Calculated properties

## TaF₄ (space group I4/mmm)
DFT-LDA results
elastic modulus C33: 74.66 GPa
elastic modulus C44: 24.27 GPa
Poisson's ratio (Voigt–Reuss–Hill average): 0.252

## Ca₂Ir₄GaSi₃ (space group P4̄m2)
r²SCAN results
elastic modulus C33: 232.0 GPa
elastic modulus C44: 53.64 GPa
Poisson's ratio (Voigt–Reuss–Hill average): 0.341
polycrystalline longitudinal elastic wave velocity v_l: 4.942 km/s
transverse elastic wave velocity in the polycrystal: 2.428 km/s
Debye temperature (elastic): 315.8 K

## cubic BN
HSE06+D3 results
elastic modulus C33: 855 GPa
elastic modulus C44: 497 GPa
elastic modulus C66: 497 GPa
observed: C44 480 GPa

## LuGe2NbO8 (space group I-4)
GGA-PBEsol results
elastic modulus C33: 286.8 GPa
elastic modulus C44: 59.98 GPa
Poisson's ratio (Voigt–Reuss–Hill average): 0.333
polycrystalline longitudinal elastic wave velocity v_l: 6.621 km/s
transverse elastic wave velocity in the polycrystal: 3.312 km/s
Debye temperature (elastic): 507.4 K

## Nb₂NiAl₈ (space group P4/mmm)
GGA-PBEsol results
elastic modulus C33: 195.9 GPa
elastic modulus C44: 78.92 GPa
Poisson's ratio (Voigt–Reuss–Hill average): 0.269
polycrystalline longitudinal elastic wave velocity v_l: 7.003 km/s
transverse elastic wave velocity in the polycrystal: 3.939 km/s
Debye temperature (elastic): 524.7 K

## Li2RhO2F (space group P-3m1)
SOGGA11 results
elastic modulus C33: 169.7 GPa
elastic modulus C44: 44.63 GPa
Poisson's ratio (Voigt–Reuss–Hill average): 0.309
polycrystalline longitudinal elastic wave velocity v_l: 5.871 km/s
transverse elastic wave velocity in the polycrystal: 3.084 km/s
Debye temperature (elastic): 498.5 K

## Ta₂WN₃ (space group P6̄2c)
HSE results
elastic modulus C33: 660.5 GPa
elastic modulus C44: 176.2 GPa
Poisson's ratio (Voigt–Reuss–Hill average): 0.305
polycrystalline longitudinal elastic wave velocity v_l: 6.104 km/s
transverse elastic wave velocity in the polycrystal: 3.235 km/s
Debye temperature (elastic): 482.9 K

## SrMn₂Cl₆ (space group P3̄1m)
GGA-PBEsol results
elastic modulus C33: 42.19 GPa
elastic modulus C44: 17.28 GPa
largest local magnetic moment (spin contribution): 4.444 Bohr magnetons
Poisson's ratio (Voigt–Reuss–Hill average): 0.338
polycrystalline longitudinal elastic wave velocity v_l: 4.224 km/s
transverse elastic wave velocity in the polycrystal: 2.089 km/s